DFT results

* I<sub>6</sub>PbTe [P312]: hybrid DFT (HSE06) computed band gap 1.91 eV
* Br<sub>4</sub>PSZr<sub>4</sub> [Pm]: vdW-DF3-opt2 computed band gap 0.00 eV
* AsNb [I4<sub>1</sub>md], pressure: 10 GPa: DFT-PBE computed band gap 0.00 eV [lab value: AsNb (I41md) at ambient pressure: band gap = 0 eV (metallic, no gap)]
* KNa(BH4)2 [P-4m2]: r²SCAN+rVV10 computed band gap 6.52 eV
* AuI<sub>2</sub>Na [Pmmn]: hybrid DFT (HSE06) computed band gap 3.54 eV
* Ir<sub>5</sub>Os<sub>7</sub> [R-3]: DFT (r2SCAN) computed band gap 0.00 eV
* O<sub>6</sub>RbTeV [Ima2]: DD-r²SCANH with spin-orbit coupling computed band gap 4.27 eV
* high-temperature monoclinic BiO<sub>4</sub>P: hybrid DFT (HSE06) computed band gap 5.29 eV [lab value: optical gap = 4.2 eV (from a Tauc plot for an indirect gap, at an unstated temperature, by diffuse reflectance, on a powder)]
* Si3Cl4F6 [P-1]: r²SCAN+rVV10 computed band gap 2.33 eV
* CaZn2Sb2 [P-3m1], at 1.5 GPa: DFT (LDA) computed band gap 0.00 eV [lab value: CaZn2Sb2 (P-3m1) at ambient pressure: band gap = 0.26 eV (polycrystal, thermal gap from the Seebeck maximum)]
* Ca<sub>2</sub>Cl<sub>6</sub>V [R-3]: DFT-PBE computed band gap 1.73 eV
* ordered Ge<sub>0.5</sub>Si<sub>0.5</sub>O<sub>2</sub> [P2<sub>1</sub>], (001) slab, film thickness 14.3 Å: DFT-PBE computed band gap 2.61 eV
* CaFeO3 [Pnma]: r²SCAN+U computed band gap 0.00 eV
* Ba<sub>4</sub>Hg<sub>3</sub>Pd [Im-3m]: r²SCAN+rVV10 computed band gap 0.00 eV
* half-Heusler HfIrSb [F-43m]: hybrid DFT (HSE06) computed band gap 1.66 eV
* Na<sub>8</sub>Pb<sub>3</sub>Pd<sub>9</sub> [C2/m]: DFT (r2SCAN) computed band gap 0.00 eV
* NaTlO [P63mc], +1% biaxial strain in the (0001) plane, other dimensions held: PBE0@PBE computed band gap 2.44 eV
* AgBiP<sub>2</sub>Se<sub>6</sub> [P-31c]: hybrid DFT (HSE06) computed band gap 2.01 eV [lab value: AgBiP2Se6 (R-3): band gap = 1.4 eV (powder, 295 K, diffuse reflectance)]
* GaLiS<sub>2</sub> [P3m1], (11-20) slab, film thickness 15.2 Å: DFT (r2SCAN) computed band gap 1.86 eV [lab value: bulk GaLiS2 (Pna21): band gap = 4.15 eV]
* AuF<sub>3</sub>Pb [Pnma]: hybrid DFT (HSE06) computed band gap 4.13 eV
* NaCl-type BaTe, under uniaxial strain of +1.5% in the [110] direction: GW (G0W0 from PBE) computed band gap 2.49 eV
* P<sub>2</sub>Rb<sub>2</sub>Sn [Ibam]: hybrid DFT (HSE06) computed band gap 1.99 eV
* Nd<sub>2</sub>O<sub>7</sub>Ti<sub>2</sub> [P-1]: hybrid DFT (HSE06) (remark: 4f levels left out) computed band gap 4.61 eV
* CeO<sub>4</sub>Th [I4<sub>1</sub>/amd]: hybrid DFT (HSE06) computed band gap 3.50 eV